{"compound": "Ba3 La1 O12 Ta3", "space_group": "#160", "method": "r2SCAN", "atomic volume [Å3/atom]": 13.9}
{"compound": "aluminum (Al)", "method": "PBEsol", "atomic volume [Å3/atom]": 16.2, "expt.": "volume = 16.60 Å³/atom (diffraction)"}
{"compound": "rock-salt neptunium monotelluride", "method": "OFR2", "atomic volume [Å3/atom]": 29.3}
{"compound": "ilmenite-type SnTiO3", "space_group": "#148", "method": "PET-MAD-S 1.6 (machine-learned potential)", "atomic volume [Å3/atom]": 15.8}
{"compound": "Ga2Al4Sb5P", "space_group": "P3m1", "method": "r2SCAN", "atomic volume [Å3/atom]": 27.7}
{"compound": "Cl1 H2 La1 S2", "space_group": "#11", "method": "r2SCAN+rVV10", "atomic volume [Å3/atom]": 19.2}
{"compound": "O10 Pu4 Zr1", "space_group": "#166", "method": "r2SCAN", "atomic volume [Å3/atom]": 12.7}
{"compound": "Ag2 Cd1 S2 Se2 Si1", "space_group": "#5", "system": "ε_[010] = -0.8%, uniaxial", "method": "r2SCAN", "atomic volume [Å3/atom]": 23.8}
{"compound": "O2 Rb2 Zn1", "space_group": "#72", "method": "r2SCAN+rVV10", "atomic volume [Å3/atom]": 18.4, "expt.": "O2 Rb2 Zn1 (P21/c): volume = 21.15 Å³/atom (diffraction)"}
{"compound": "In3 Yb1", "space_group": "#221", "method": "BLYP", "atomic volume [Å3/atom]": 27.9, "expt.": "volume = 24.51 Å³/atom (diffraction)"}
{"compound": "Al2 Y1 Zn2", "space_group": "#139", "method": "PBEsol", "atomic volume [Å3/atom]": 17.8}
{"compound": "As2 Ca1 Tl2", "space_group": "#194", "method": "PET-OMat-S (machine-learned potential)", "atomic volume [Å3/atom]": 29.5}
{"compound": "Co1 Ta2", "space_group": "#140", "method": "HSE06", "atomic volume [Å3/atom]": 15.2, "expt.": "volume = 15.49 Å³/atom (diffraction)"}
{"compound": "Cl1 F6 Rb2 Sb1", "space_group": "#12", "method": "r2SCAN", "atomic volume [Å3/atom]": 22.8}
{"compound": "Al1 Mg4 Pt2 Si1", "space_group": "#187", "method": "r2SCAN+rVV10", "atomic volume [Å3/atom]": 17.1}
{"compound": "Cu4 Sc3", "space_group": "#139", "method": "HSE06", "atomic volume [Å3/atom]": 16.7}
{"compound": "Ba1 Te4 Tl2", "space_group": "#66", "method": "rev-vdW-DF2", "atomic volume [Å3/atom]": 39.5}
{"compound": "C2 La1 Sc1", "space_group": "#10", "method": "r2SCAN+rVV10", "atomic volume [Å3/atom]": 18.4}
{"compound": "Al1 As3 B2", "space_group": "#119", "system": "at 5 gigapascals", "method": "r2SCAN", "atomic volume [Å3/atom]": 15.9}
{"compound": "Ge1 In4 Sc5", "space_group": "#123", "system": "ε_biax = +3% in the (110) plane", "method": "PBEsol", "atomic volume [Å3/atom]": 21.6}
{"compound": "cubic sodium tungsten bronze (NaWO3)", "method": "PBEsol", "atomic volume [Å3/atom]": 11.6, "expt.": "volume = 11.41 Å³/atom (diffraction)"}
{"compound": "ScZrPd2Sn2", "space_group": "R3m", "method": "r2SCAN", "atomic volume [Å3/atom]": 21.5}
{"compound": "Al1 P1 Pt6 Sr2", "space_group": "#166", "method": "r2SCAN", "atomic volume [Å3/atom]": 20.3}
{"compound": "B1 Ni1 Ti1", "space_group": "#164", "method": "PBEsol", "atomic volume [Å3/atom]": 10.8}